{"compound": "intermetallic TiMo₂", "space_group": "I4/mmm", "method": "r2SCAN", "unscreened Drude plasma energy [eV]": 6.18, "minimum Drude plasma frequency over polarization directions [eV]": 4.40, "lowest-energy plasmon [eV]": 11.05, "solar absorptivity of the opaque material [%]": 36, "luminous transmittance T_lum for a 10 nm thin film [%]": 14, "bandwidth of hyperbolic dispersion [eV]": 0.00}
{"compound": "scandium ruthenium aluminum silicide (Sc₃RuAl₃Si₂)", "space_group": "P6̄2m", "method": "r2SCAN", "unscreened Drude plasma energy [eV]": 2.19, "minimum Drude plasma frequency over polarization directions [eV]": 1.98, "lowest-energy plasmon [eV]": 16.79, "solar absorptivity of the opaque material [%]": 49, "luminous transmittance T_lum for a 10 nm thin film [%]": 24, "bandwidth of hyperbolic dispersion [eV]": 0.00}
{"compound": "strontium copper silicide (Sr₂Cu₅Si₃)", "space_group": "Ibam", "method": "r2SCAN", "unscreened Drude plasma energy [eV]": 3.44, "minimum Drude plasma frequency over polarization directions [eV]": 3.21, "lowest-energy plasmon [eV]": 13.68, "plasmonic FOM (−Re ε/Im ε) at 633 nm": 0.63, "solar absorptivity of the opaque material [%]": 36, "luminous transmittance T_lum for a 10 nm thin film [%]": 39}
{"compound": "magnesium cobalt boride (MgCo₄B₄)", "space_group": "P4₂/nmc", "method": "r2SCAN", "unscreened Drude plasma energy [eV]": 3.19, "lowest-energy plasmon [eV]": 21.07, "plasmonic FOM (−Re ε/Im ε) at 633 nm": 0.01, "solar absorptivity of the opaque material [%]": 43, "luminous transmittance T_lum for a 10 nm thin film [%]": 20, "bandwidth of hyperbolic dispersion [eV]": 0.00}
{"compound": "barium gallium germanide (Ba₂Ga₅Ge₃)", "space_group": "P4̄m2", "method": "r2SCAN", "unscreened Drude plasma energy [eV]": 4.79, "minimum Drude plasma frequency over polarization directions [eV]": 1.06, "lowest-energy plasmon [eV]": 12.31, "solar absorptivity of the opaque material [%]": 37, "luminous transmittance T_lum for a 10 nm thin film [%]": 16, "bandwidth of hyperbolic dispersion [eV]": 0.02}
{"compound": "dinickel germanide", "space_group": "P6₃/mmc", "method": "r2SCAN", "unscreened Drude plasma energy [eV]": 5.40, "minimum Drude plasma frequency over polarization directions [eV]": 4.33, "lowest-energy plasmon [eV]": 19.93, "plasmonic FOM (−Re ε/Im ε) at 633 nm": 0.08, "solar absorptivity of the opaque material [%]": 43, "luminous transmittance T_lum for a 10 nm thin film [%]": 34}
{"compound": "yttrium magnesium indium telluride (Y₃MgIn₃Te₈)", "space_group": "R3̄m", "method": "r2SCAN+rVV10", "unscreened Drude plasma energy [eV]": 2.14, "minimum Drude plasma frequency over polarization directions [eV]": 2.01, "lowest-energy plasmon [eV]": 14.57, "solar absorptivity of the opaque material [%]": 68, "luminous transmittance T_lum for a 10 nm thin film [%]": 48, "bandwidth of hyperbolic dispersion [eV]": 0.00}
{"compound": "V4Mn3Fe", "space_group": "Pmmm", "method": "r2SCAN", "unscreened Drude plasma energy [eV]": 4.59, "minimum Drude plasma frequency over polarization directions [eV]": 4.51, "lowest-energy plasmon [eV]": 15.62, "solar absorptivity of the opaque material [%]": 45, "luminous transmittance T_lum for a 10 nm thin film [%]": 23, "bandwidth of hyperbolic dispersion [eV]": 0.00}
{"compound": "intermetallic HfTiIn₂", "space_group": "P4/mmm", "method": "r2SCAN", "unscreened Drude plasma energy [eV]": 3.55, "lowest-energy plasmon [eV]": 13.68, "solar absorptivity of the opaque material [%]": 47, "luminous transmittance T_lum for a 10 nm thin film [%]": 28, "mean imaginary dielectric constant ε₂ due to interband transitions at wavelengths of 800 to 2500 nm": 30}
{"compound": "Y5Rh6In", "space_group": "Immm", "method": "r2SCAN", "unscreened Drude plasma energy [eV]": 3.67, "minimum Drude plasma frequency over polarization directions [eV]": 3.28, "lowest-energy plasmon [eV]": 11.70, "plasmonic FOM (−Re ε/Im ε) at 633 nm": 0.31, "solar absorptivity of the opaque material [%]": 42, "luminous transmittance T_lum for a 10 nm thin film [%]": 42}
{"compound": "intermetallic YMg₆Ag₆", "space_group": "Immm", "method": "r2SCAN", "unscreened Drude plasma energy [eV]": 4.75, "minimum Drude plasma frequency over polarization directions [eV]": 4.56, "lowest-energy plasmon [eV]": 8.85, "plasmonic FOM (−Re ε/Im ε) at 633 nm": 2.0, "solar absorptivity of the opaque material [%]": 21, "luminous transmittance T_lum for a 10 nm thin film [%]": 42}
{"compound": "intermetallic Ca₃Ni₄Al₇", "space_group": "C2/m", "method": "r2SCAN", "unscreened Drude plasma energy [eV]": 3.68, "minimum Drude plasma frequency over polarization directions [eV]": 2.30, "lowest-energy plasmon [eV]": 14.30, "plasmonic FOM (−Re ε/Im ε) at 633 nm": 0.43, "solar absorptivity of the opaque material [%]": 34, "luminous transmittance T_lum for a 10 nm thin film [%]": 25}
{"compound": "strontium lanthanum arsenide (SrLa₄As₅)", "space_group": "Immm", "method": "r2SCAN+rVV10", "unscreened Drude plasma energy [eV]": 2.26, "minimum Drude plasma frequency over polarization directions [eV]": 1.82, "lowest-energy plasmon [eV]": 10.42, "solar absorptivity of the opaque material [%]": 68, "luminous transmittance T_lum for a 10 nm thin film [%]": 54, "bandwidth of hyperbolic dispersion [eV]": 0.00}
{"compound": "calcium nickel arsenide (CaNi₅As₃)", "space_group": "Cmcm", "method": "r2SCAN", "unscreened Drude plasma energy [eV]": 2.56, "minimum Drude plasma frequency over polarization directions [eV]": 2.23, "lowest-energy plasmon [eV]": 17.59, "plasmonic FOM (−Re ε/Im ε) at 633 nm": 0.24, "solar absorptivity of the opaque material [%]": 43, "luminous transmittance T_lum for a 10 nm thin film [%]": 32}
{"compound": "silver nickel telluride (AgNiTe₂)", "space_group": "R3̄m", "method": "r2SCAN", "unscreened Drude plasma energy [eV]": 5.36, "minimum Drude plasma frequency over polarization directions [eV]": 4.57, "lowest-energy plasmon [eV]": 16.35, "plasmonic FOM (−Re ε/Im ε) at 633 nm": 0.57, "solar absorptivity of the opaque material [%]": 38, "luminous transmittance T_lum for a 10 nm thin film [%]": 39}
{"compound": "AuGeS", "space_group": "Pca2₁", "method": "r2SCAN", "unscreened Drude plasma energy [eV]": 2.84, "minimum Drude plasma frequency over polarization directions [eV]": 2.27, "lowest-energy plasmon [eV]": 17.56, "solar absorptivity of the opaque material [%]": 51, "luminous transmittance T_lum for a 10 nm thin film [%]": 23, "bandwidth of hyperbolic dispersion [eV]": 0.00}
{"compound": "LaCoRuO6", "space_group": "P312", "method": "r2SCAN+U", "unscreened Drude plasma energy [eV]": 1.23, "solar absorptivity of the opaque material [%]": 76, "luminous transmittance T_lum for a 10 nm thin film [%]": 64, "bandwidth of hyperbolic dispersion [eV]": 0.00, "mean imaginary dielectric constant ε₂ due to interband transitions at wavelengths of 800 to 2500 nm": 2.4}
{"compound": "calcium silver oxide (Ca₃AgO₄)", "space_group": "Pm3̄m", "method": "r2SCAN", "unscreened Drude plasma energy [eV]": 3.28, "lowest-energy plasmon [eV]": 1.92, "transparency bandwidth above the plasmon resonance [eV]": 2.55, "solar absorptivity of the opaque material [%]": 55, "luminous transmittance T_lum for a 10 nm thin film [%]": 96, "mean imaginary dielectric constant ε₂ due to interband transitions at wavelengths of 800 to 2500 nm": 4.4}
{"compound": "yttrium iron palladium carbide (Y₂FePdC)", "space_group": "P4/mmm", "method": "r2SCAN", "unscreened Drude plasma energy [eV]": 3.40, "minimum Drude plasma frequency over polarization directions [eV]": 3.11, "lowest-energy plasmon [eV]": 7.33, "solar absorptivity of the opaque material [%]": 49, "luminous transmittance T_lum for a 10 nm thin film [%]": 31, "bandwidth of hyperbolic dispersion [eV]": 0.00}
{"compound": "intermetallic SrY₂Ag", "space_group": "P4mm", "method": "r2SCAN", "unscreened Drude plasma energy [eV]": 2.48, "minimum Drude plasma frequency over polarization directions [eV]": 1.11, "lowest-energy plasmon [eV]": 10.86, "plasmonic FOM (−Re ε/Im ε) at 633 nm": 0.14, "solar absorptivity of the opaque material [%]": 45, "luminous transmittance T_lum for a 10 nm thin film [%]": 32}
{"compound": "intermetallic MgGaSn₂", "space_group": "P4/mmm", "method": "r2SCAN", "unscreened Drude plasma energy [eV]": 9.29, "minimum Drude plasma frequency over polarization directions [eV]": 8.46, "lowest-energy plasmon [eV]": 13.20, "plasmonic FOM (−Re ε/Im ε) at 633 nm": 1.8, "solar absorptivity of the opaque material [%]": 13, "luminous transmittance T_lum for a 10 nm thin film [%]": 14}
{"compound": "gold hafnium nitride (AuHfN)", "space_group": "I4/mmm", "method": "r2SCAN", "unscreened Drude plasma energy [eV]": 4.39, "minimum Drude plasma frequency over polarization directions [eV]": 2.19, "lowest-energy plasmon [eV]": 13.52, "plasmonic FOM (−Re ε/Im ε) at 633 nm": 0.11, "solar absorptivity of the opaque material [%]": 52}
{"compound": "intermetallic HfRhIr", "space_group": "P6₃/mmc", "method": "r2SCAN", "unscreened Drude plasma energy [eV]": 4.42, "minimum Drude plasma frequency over polarization directions [eV]": 3.74, "lowest-energy plasmon [eV]": 10.73, "solar absorptivity of the opaque material [%]": 46, "luminous transmittance T_lum for a 10 nm thin film [%]": 21, "bandwidth of hyperbolic dispersion [eV]": 0.00}
{"compound": "intermetallic Y₂Rh₃Cu", "space_group": "R3̄m", "method": "r2SCAN", "unscreened Drude plasma energy [eV]": 4.04, "lowest-energy plasmon [eV]": 9.98, "plasmonic FOM (−Re ε/Im ε) at 633 nm": 0.10, "solar absorptivity of the opaque material [%]": 37, "luminous transmittance T_lum for a 10 nm thin film [%]": 19, "bandwidth of hyperbolic dispersion [eV]": 0.00}
{"compound": "Zr3TiAs2P2", "space_group": "P3m1", "method": "r2SCAN", "unscreened Drude plasma energy [eV]": 2.77, "minimum Drude plasma frequency over polarization directions [eV]": 2.03, "lowest-energy plasmon [eV]": 18.90, "solar absorptivity of the opaque material [%]": 46, "luminous transmittance T_lum for a 10 nm thin film [%]": 26, "bandwidth of hyperbolic dispersion [eV]": 0.00}
{"compound": "VNi8B2", "space_group": "C2/m", "method": "r2SCAN", "unscreened Drude plasma energy [eV]": 3.21, "minimum Drude plasma frequency over polarization directions [eV]": 2.86, "lowest-energy plasmon [eV]": 14.30, "plasmonic FOM (−Re ε/Im ε) at 633 nm": 0.25, "solar absorptivity of the opaque material [%]": 36, "luminous transmittance T_lum for a 10 nm thin film [%]": 16}
{"compound": "intermetallic Mg₃Pd₂Al", "space_group": "Fd3̄m", "method": "r2SCAN", "unscreened Drude plasma energy [eV]": 5.06, "lowest-energy plasmon [eV]": 11.15, "plasmonic FOM (−Re ε/Im ε) at 633 nm": 0.52, "solar absorptivity of the opaque material [%]": 30, "luminous transmittance T_lum for a 10 nm thin film [%]": 23, "mean imaginary dielectric constant ε₂ due to interband transitions at wavelengths of 800 to 2500 nm": 29}
{"compound": "magnesium nickel phosphide (MgNi₅P)", "space_group": "P4/mmm", "method": "r2SCAN", "unscreened Drude plasma energy [eV]": 3.42, "minimum Drude plasma frequency over polarization directions [eV]": 3.30, "lowest-energy plasmon [eV]": 17.25, "plasmonic FOM (−Re ε/Im ε) at 633 nm": 0.42, "solar absorptivity of the opaque material [%]": 38, "luminous transmittance T_lum for a 10 nm thin film [%]": 23}
{"compound": "lanthanum gold antimonide (La₂Au₃Sb)", "space_group": "Fmmm", "method": "r2SCAN", "unscreened Drude plasma energy [eV]": 2.47, "lowest-energy plasmon [eV]": 11.58, "solar absorptivity of the opaque material [%]": 51, "luminous transmittance T_lum for a 10 nm thin film [%]": 30, "bandwidth of hyperbolic dispersion [eV]": 0.00, "mean imaginary dielectric constant ε₂ due to interband transitions at wavelengths of 800 to 2500 nm": 25}
{"compound": "Y₆Si₂SbTe₃", "space_group": "C2/m", "method": "r2SCAN+rVV10", "unscreened Drude plasma energy [eV]": 2.95, "minimum Drude plasma frequency over polarization directions [eV]": 2.66, "lowest-energy plasmon [eV]": 0.79, "interband threshold energy E_ib [eV]": 0.87, "transparency bandwidth above the plasmon resonance [eV]": 0.08, "solar absorptivity of the opaque material [%]": 63}
{"compound": "1T-titanium(IV) selenide", "expt.": "plasma energy 0.992 eV (single crystal, in the basal plane, 300 K, Drude-Lorentz fit to infrared reflectance)", "method": "r2SCAN+rVV10", "unscreened Drude plasma energy [eV]": 1.64, "minimum Drude plasma frequency over polarization directions [eV]": 0.60, "lowest-energy plasmon [eV]": 7.00, "plasmonic FOM (−Re ε/Im ε) at 633 nm": 0.24, "solar absorptivity of the opaque material [%]": 58, "luminous transmittance T_lum for a 10 nm thin film [%]": 54}
{"compound": "intermetallic Ir₂Sn₃", "space_group": "C2/c", "method": "r2SCAN", "unscreened Drude plasma energy [eV]": 2.72, "minimum Drude plasma frequency over polarization directions [eV]": 2.45, "lowest-energy plasmon [eV]": 16.06, "solar absorptivity of the opaque material [%]": 52, "luminous transmittance T_lum for a 10 nm thin film [%]": 25, "bandwidth of hyperbolic dispersion [eV]": 0.00}